Computed values

Pb3FeZr5 [P6_3/mcm, #193]
functional: r²SCAN
net spin moment: 0.12 μ_B/atom

Al12Fe4Mg5Y5Si6 [P4/mmm, #123]
functional: r²SCAN
net spin moment: 0.00 μ_B/atom

MnCO3 [P2/c], spins up-up-down
functional: SCAN+rVV10
net spin moment: 0.33 μ_B/atom

CeKSe2 [R-3m, #166]
functional: r2SCAN+rVV10
net spin moment: 0.25 μ_B/atom
observed: saturation moment per atom = 0.25 μB (in a saturating field, in the basal plane, 0.42 K, isothermal magnetization)

TlCsO2 [R-3m, #166]
functional: vdW-DF-cx
net spin moment: 0.00 μ_B/atom

bcc tantalum metal
functional: r²SCAN
net spin moment: 0.00 μ_B/atom

rhombohedral LaFeO3 [R-3c]
functional: AM05+U
net spin moment: 1.00 μ_B/atom
observed: LaFeO3 (orthorhombic perovskite, Pnma): saturation moment per atom = 0.0088 μB (single crystal, in a saturating field, weak ferromagnetic moment of canted antiferromagnet)

FeTi [Pm-3m, #221]
functional: r2SCANh
net spin moment: 0.32 μ_B/atom

Al2Ga3Zn3CdCsTe3Se9 [P1, #1]
functional: r2SCAN+rVV10
net spin moment: 0.00 μ_B/atom

Al3MgLa2 [R-3m, #166]
functional: r2SCAN+rVV10
net spin moment: 0.00 μ_B/atom

AuBeCuGeTe4 [I-4, #82]
functional: HSE06+D3
net spin moment: 0.00 μ_B/atom

CrFeYSi2(100) surface [I-4m2, #119], 5.8 Å slab
functional: r²SCAN
net spin moment: 0.93 μ_B/atom

RhTi5 [Cmmm, #65]
functional: r²SCAN
net spin moment: 0.00 μ_B/atom

IrCo3Rh8Mo4 [Cm, #8]
functional: GGA-PBEsol
net spin moment: 0.12 μ_B/atom

Ba4LuRe2O12 [R-3m]
functional: r²SCAN
net spin moment: 0.05 μ_B/atom

RuTmP [Pnma, #62]
functional: r²SCAN
remark: 4f moments left out
net spin moment: 0.00 μ_B/atom

VAcOSe2 [C2/m, #12]
functional: r²SCAN
net spin moment: 0.40 μ_B/atom

La5Ge2C2 [Pnma]
functional: r2SCAN+rVV10
net spin moment: 0.00 μ_B/atom

Zn2Ir2Co2ZrHf [P-4m2, #115]
functional: r²SCAN
net spin moment: 0.00 μ_B/atom

SnSb2Te4 [R-3m, #166]
functional: vdW-DF-cx
net spin moment: 0.00 μ_B/atom

Al5Ni4Co [P3m1, #156], 2 GPa
functional: SOGGA
net spin moment: 0.11 μ_B/atom

MnLuCsO3 [Cmcm, #63]
functional: r2SCAN+U
net spin moment: 0.00 μ_B/atom

Al2Ge2O7 [C2/c, #15]
functional: r²SCAN
net spin moment: 0.00 μ_B/atom

silicon dicarbodiimide (Si(CN2)2) [P-4n2, #118]
functional: rev-vdW-DF2
net spin moment: 0.00 μ_B/atom